Calculated properties

orthorhombic LiBa<sub>2</sub>AlSi<sub>2</sub> (lithium barium aluminum silicide) [Pmm2, #25]
functional: r2SCAN
mean atomic volume: 28.4 Å^3/atom

Li2CuSb [F-43m]
functional: r2SCAN+rVV10
mean atomic volume: 15.4 Å^3/atom

monoclinic CsGaSbBr<sub>7</sub> [Cm, #8]
functional: r2SCAN+rVV10
mean atomic volume: 35.0 Å^3/atom

monoclinic Ba-Pt-Ag compound Ba<sub>2</sub>PtAg [P2<sub>1</sub>/m, #11]
functional: r2SCAN
mean atomic volume: 32.4 Å^3/atom

hexagonal AgVCl<sub>3</sub> (silver vanadium chloride) [P6<sub>3</sub>/mmc, #194]
functional: r2SCAN+U+rVV10
mean atomic volume: 22.0 Å^3/atom

orthorhombic BaNi<sub>2</sub>Ge (barium nickel germanide) [Pmmn, #59]
functional: r2SCAN
mean atomic volume: 20.5 Å^3/atom

AuIn2 [Fm-3m], +3% biaxial strain in the (111) plane
functional: PBEsol
mean atomic volume: 24.2 Å^3/atom
expt.: unstrained AuIn2 (Fm-3m): volume = 22.91 Å³/atom (diffraction)

LaCu2P2 [I4/mmm]
functional: PBEsol
mean atomic volume: 16.4 Å^3/atom

B1 KBr
functional: BLYP
mean atomic volume: 39.6 Å^3/atom
expt.: volume = 35.69 Å³/atom (diffraction)

rock-salt AgCl [Fm-3m], started as rocksalt
functional: PBEsol
mean atomic volume: 20.2 Å^3/atom
expt.: volume = 21.33 Å³/atom (diffraction)

B2 ScAg [Pm-3m, #221]
functional: SCAN
mean atomic volume: 19.6 Å^3/atom
expt.: volume = 19.86 Å³/atom (diffraction)

LaBiAl2O6 [R3]
functional: r2SCAN
mean atomic volume: 10.9 Å^3/atom

CsCl-type PdIn
functional: rVV10
mean atomic volume: 18.6 Å^3/atom

YAgSe2 [P-3m1]
functional: r2SCAN+rVV10
mean atomic volume: 23.7 Å^3/atom

hexagonal La-Cu-In compound LaCuIn [P-62m, #189]
functional: PBEsol
mean atomic volume: 22.6 Å^3/atom

wurtzite ZnS [P63mc], +1% uniaxial strain along [0001]
functional: PBEsol
mean atomic volume: 19.3 Å^3/atom
expt.: unstrained ZnS (P63mc): volume = 19.81 Å³/atom (diffraction)

rhombohedral Y<sub>2</sub>C (yttrium carbide) [R-3m, #166], [0001] axis strained uniaxially by +3%
functional: PET-OMat-S (machine-learned potential)
mean atomic volume: 23.4 Å^3/atom
expt.: unstrained Y2C (R-3m): volume = 22.71 Å³/atom (diffraction)

monoclinic ordered In<sub>0.5</sub>Ga<sub>0.5</sub>AlO<sub>3</sub> [Cm, #8], (010) plane strained biaxially by -3%
functional: PBEsol
mean atomic volume: 10.4 Å^3/atom

Mn2Ni6H [P-3m1]
functional: r2SCAN
mean atomic volume: 10.2 Å^3/atom

Na3AsS4 [Pmn21]
functional: PBEsol
mean atomic volume: 23.5 Å^3/atom

tetragonal Ca<sub>7</sub>SiSb<sub>2</sub>O<sub>2</sub> [I4/mmm, #139]
functional: r2SCAN+rVV10
mean atomic volume: 23.2 Å^3/atom

orthorhombic CdMn<sub>2</sub>Cl<sub>6</sub> (cadmium manganese chloride) [Pnnm, #58]
functional: r2SCAN+U
mean atomic volume: 23.4 Å^3/atom

rhombohedral MgSiN<sub>2</sub> [R-3m, #166]
functional: PET-OMat-S (machine-learned potential)
mean atomic volume: 8.6 Å^3/atom

orthorhombic Mn-Au-Ga compound Mn<sub>5</sub>Au<sub>3</sub>Ga [Amm2, #38]
functional: r2SCAN
mean atomic volume: 15.8 Å^3/atom

rhombohedral Hf<sub>2</sub>CBr<sub>2</sub> [R-3m, #166]
functional: r2SCAN+rVV10
mean atomic volume: 19.5 Å^3/atom

orthorhombic PuRuB<sub>2</sub> (plutonium ruthenium boride) [Pnma, #62]
functional: PBE
mean atomic volume: 12.4 Å^3/atom

PtTh2NCl [P-3m1]
functional: r2SCAN+rVV10
mean atomic volume: 24.2 Å^3/atom

cubic Mg<sub>2</sub>PdSb (magnesium palladium antimonide) [F-43m, #216]
functional: r2SCAN
mean atomic volume: 19.6 Å^3/atom

BaSmNi2O5 [P4/mmm]
functional: r2SCAN
mean atomic volume: 12.6 Å^3/atom

tetragonal Cd<sub>2</sub>PI [P-4m2, #115]
functional: r2SCAN+rVV10
mean atomic volume: 31.3 Å^3/atom

monoclinic CsSi<sub>3</sub>P<sub>3</sub> [P2/m, #10]
functional: r2SCAN+rVV10
mean atomic volume: 26.4 Å^3/atom

rhombohedral CdCS<sub>3</sub> [R-3c, #167]
functional: SevenNet-l3i5 (machine-learned potential)
mean atomic volume: 21.1 Å^3/atom